Q: What does DFT-PBEsol give for the (110) surface of AuSnInSe3 (Cmcm) (11.5 Å film)?
A: The specific surface energy is 0.36 J m⁻².

Task: estimate the PET-OMat-S (machine-learned potential) result for LaY3Sb2Se2 (Pm).
Answer: polycrystalline shear wave velocity 2.366 km s⁻¹ and Debye temperature (elastic) 258.0 K

Task: estimate the r²SCAN+rVV10 result for amorphous Ta51Hf49 oxide (remark: a learned potential made the glass; this method failed its lab check; its conductivities tend to be low).
Answer: diffuson thermal conductivity (Allen-Feldman) at 300 K 0.755 W/m·K and thermal diffusivity at 300 K 0.316 mm²/s

Q: What does rev-vdW-DF2 give for ThO2 (No. 225)?
A: The stiffness matrix element C33 is 358 GPa, the stiffness matrix element C44 is 75.3 GPa and the stiffness matrix element C66 is 75.3 GPa.
As measured, it has a C44 of 79.7 GPa (cubic, single crystal, 298 K).

Task: estimate the PBE0 result for HfZr2S2Se4 (No. 156).
Answer: computed smallest valence-to-conduction band gap at the same k-point 2.334 eV

Q: What does r²SCAN+rVV10 give for RbTlZnBr4 (P21/m)?
A: The distance between the nearest zinc and bromine atoms is 2.38 Å, the distance between the nearest thallium and bromine atoms is 3.32 Å and the distance between the nearest rubidium and bromine atoms is 3.34 Å.

Q: What does r²SCAN+SOC give for TaS2Br2 (No. 2)?
A: The SOC-induced valence-band spin splitting is 0.00 meV, the spin-splitting coefficient αVB is 0.00 eV Å, the spin-orbit-induced spin splitting in the conduction band is 0.00 meV and the SOC-induced spin-splitting parameter α (conduction band) is 0.00 eV Å.

Task: estimate the r²SCAN+rVV10 result for a-AlO0.6N0.6 (remark: a learned potential made the glass).
Answer: Cahill minimum lattice thermal conductivity at 300 K 1.5 W/m·K, high-temperature amorphous limit of thermal conductivity (Cahill–Pohl) 2.2 W/m·K, longitudinal speed of sound 9.11 km s⁻¹ and shear wave speed 5.08 km s⁻¹

Q: What does DFT-r2SCAN give for Hf7Cu10 (No. 64)?
A: The shear elastic modulus is 60 GPa and the Young's modulus is 158 GPa.

Task: estimate the DFT-r2SCAN result for ZrZn2 (No. 194).
Answer: absorptive part of the interband relative permittivity at 3 eV 10 and absorptive part of the interband relative permittivity at 5 eV 13

Task: estimate the r²SCAN+rVV10 with HSE06 band edges result for the point defect Cd(Ag) in AgCdAlTe3 (No. 8) (in the growth that favours it most).
Answer: defect formation energy E^f for a mid-gap Fermi level 0.42 eV

Task: estimate the r²SCAN shifted to the HSE06 gap result for Y(SH)3 (No. 176).
Answer: refractive index at 589 nm (E ⊥ c) 2.23 and index of refraction for c-polarized light (589 nm) 2.24

Q: What does GW (G0W0@r²SCAN) give for rhombohedral BiFeO3?
A: The computed energy band gap is 2.86 eV.

Task: estimate the BLYP result for layered perovskite La2Ti2O7 (No. 4).
Answer: lattice parameter a 7.809 Å, lattice constant b 5.749 Å, length of lattice vector c 13.500 Å and angle between the a and c axes 98.30 degrees
In the lab, it shows a = 7.809, b = 5.546, c = 13.014 Å (powder diffraction, on the paper's own axes).

Q: What does DFT-r2SCAN give for MoP2 (No. 12)?
A: The Mo-site Vzz is 7.15 ×10²¹ V/m², the ηQ(Mo) is 0.42, the abs(CQ) for Mo is 3.80 MHz and the maximum molybdenum nuclear quadrupole resonance (NQR) frequency is 1.10 MHz.

Task: estimate the r²SCAN+rVV10 result for AgCu2NbSe4 (No. 111) (remark: without LO-TO splitting).
Answer: highest Γ-point phonon frequency 308 cm-1

Q: What does DFT-r2SCAN give for La6CoPb2 (No. 225) (remark: the crystal is unstable)?
A: The −ΔE for reaction with Mg(s) is 0.42 eV per Mg atom.

Q: What does r²SCAN+rVV10 give for the (11-20) surface of Ho7PtI12 (R-3) (ending in I over I)?
A: The specific surface energy is 0.26 J m⁻².

Task: estimate the DFT-r2SCAN result for Sc6Co16Si7 (No. 225).
Answer: mean Sc Bader volume 10.9 Å^3, mean Co Bader volume 13.0 Å^3 and mean Si Bader volume 13.3 Å^3

Q: What does DFT-r2SCAN give for Mg3Ag6Zn (No. 11)?
A: The mean Mg Bader volume is 6.2 Å^3, the mean Ag Bader volume is 23.4 Å^3 and the mean Zn Bader volume is 14.4 Å^3.

Q: What does HSE06+SOC give for Cu2WSe4 (P-42m)?
A: The Seebeck coefficient at zero doping and T = 900 K is 66 uV/K.

Q: What does DFT-r2SCAN give for SrBiSbO6 (No. 163)?
A: The shear elastic modulus is 43.4 GPa, the Young's modulus is 112 GPa, the Poisson's ratio σ is 0.30, the density is 6.21 g/cm³, the bulk modulus under hydrostatic loading is 81.1 GPa and the universal elastic anisotropy index is 0.98.

Task: estimate the DFT-r2SCAN result for Zr2CuZn (No. 123).
Answer: reflectivity for light of wavelength 450 nm 47 %, reflectivity for light of wavelength 550 nm 54 %, reflectivity for light of wavelength 633 nm 57 % and reflectivity for light of wavelength 650 nm 57 %

Q: What does DFT-PBEsol give for Ba3MgC4N8 (R-3m)?
A: The cell volume per atom is 17.1 Å3/atom.